compound  symmetry  system  measured  theory  remark  result
Gd3AlN  Pm-3m  -  -  r2SCAN meta-GGA  -  maximum local magnetic moment 7.00 μB; magnetization 2.25 T; abs(P(E_F)) 38 %; E(lowest non-FM order) − E(FM) 11 meV per magnetic atom
CoMnO₃  Cmmm  -  -  r²SCAN+U  -  calculated density 5.39 g/cm^3; energy above the convex hull of competing phases 140 meV atom⁻¹
CaAl2O4  P21/c  -  -  r2SCAN meta-GGA  without LO-TO splitting  highest phonon wavenumber at q = 0 (without LO–TO splitting) 893 cm^-1
Sb2O3  Imm2  -  Sb2O3 (Fd-3m): volume 17.34 Å³/atom (diffraction)  DFT (PBE)  -  volume per atom 24.2 A^3/atom
CoZnGe  Imm2  -  -  r2SCAN meta-GGA  -  calculated density 7.76 g/cm^3; cohesive energy E_c 3.41 eV per atom; Fermi-level density of states 0.40 per eV per atom
BaPt₅Si  P4/mmm  -  -  DFT (PBEsol)  -  calculated band gap E_g 0.00 eV
LaBiTe₃  C2/m  -  -  r²SCAN+rVV10  -  total (electronic + ionic) dielectric constant 27.2
Sr3LaBi2  Immm  -  -  DFT (PBEsol)  -  volume per atom 36.7 A^3/atom
B2 IrAl  Pm-3m  -  -  r2SCAN meta-GGA  -  attenuation length at a wavelength of 30.4 nm from time-dependent DFT 18.9 nm; attenuation length at a wavelength of 58.4 nm from time-dependent DFT 7.2 nm; reflectivity at 30.4 nm (TDDFT) 1.62 %; reflectivity at 58.4 nm (TDDFT) 21.6 %
Si₃C₅  P4̄3m  ε_biax = -1.5% in the (001) plane  -  HSE06@PBE  -  calculated band gap E_g 2.13 eV
CaCdSi₂O₄(OH)₄  P1  -  -  r2SCAN meta-GGA  -  calculated direct band gap 4.46 eV
Mn₂O₃  R3̄  -  Mn2O3 (Ia-3): cohesive energy 2267.9 kJ/mol (298.15 K, atomisation enthalpy at 298 K); Mn2O3 (bixbyite, Tl2O3 type, Ia-3): density 5.032 g/cm³ (298 K, X-ray density)  r2SCAN meta-GGA  -  calculated density 5.23 g/cm^3; energy above the convex hull of competing phases 6 meV atom⁻¹; cohesive energy E_c 5.06 eV per atom
Hf₂TiNbN₄  I4̄m2  -  -  DFT (PBEsol)  -  elastic tensor component C33 649.0 GPa; elastic tensor component C44 121.9 GPa; polycrystalline Poisson's ratio ν (Hill average) 0.260; polycrystalline longitudinal sound velocity 6.961 km s⁻¹; polycrystalline transverse sound velocity 3.962 km s⁻¹; Debye temperature (elastic) 594.7 K
NaGdSe2  R-3m  -  -  r²SCAN+rVV10  -  maximum local magnetic moment 6.99 μB; magnetization 0.00 T; E(lowest non-FM order) − E(FM) -2 meV per magnetic atom
AlSbO₄  P3₂21  -  -  SevenNet-l3i5 (machine-learned potential)  -  volume per atom 16.1 A^3/atom
β-Sn  I41/amd  at 1 GPa  Sn (I41/amd) at ambient pressure: volume 27.06 Å³/atom (298 K, diffraction)  DFT-LDA  -  volume per atom 26.1 A^3/atom
Mn₂UO₆  C2/m  -  -  r²SCAN+U  -  calculated density 7.03 g/cm^3; energy above the convex hull of competing phases 19 meV atom⁻¹
K₄CuO₄  Cm  -  -  r2SCAN meta-GGA  -  calculated density 2.96 g/cm^3; energy above the convex hull of competing phases 29 meV atom⁻¹; cohesive energy E_c 3.24 eV per atom
MgZn₁₂  P6/mmm  -  -  r2SCAN meta-GGA  -  calculated density 6.85 g/cm^3; energy above the convex hull of competing phases 56 meV atom⁻¹; cohesive energy E_c 1.48 eV per atom; Fermi-level density of states 0.26 per eV per atom
PbZnS2  P-4m2  -  -  HSE06 hybrid DFT  -  calculated direct band gap 2.289 eV
ordered AgIn₀.₅Ga₀.₅Te₂  I4̄  -  -  PBE+D3(BJ)  -  E_mix (ref. AgInTe₂ and AgGaTe₂, both I4̄2d) 1.344 meV atom⁻¹
NaDyTi₂O₆  P2₁/m  -  -  r2SCAN meta-GGA  -  calculated density 5.72 g/cm^3; energy above the convex hull of competing phases 9 meV atom⁻¹
In₂AlP₃  I4̄m2  -  -  DFT (PBEsol)  -  lowest optical phonon frequency at Γ (imaginary shown as negative) 62.77 cm^-1; orientation-averaged phonon thermal conductivity at 300 K 30.18 W m-1 K-1; lattice thermal conductivity perpendicular to the c axis at 300 K 33.68 W m-1 K-1; direction-averaged lattice contribution to the thermal conductivity at 300 K with every element isotopically pure 30.26 W m-1 K-1
TlPb2Cl7  C2/m  (100) surface  -  r²SCAN+rVV10  -  surface energy per unit area 0.20 J m⁻²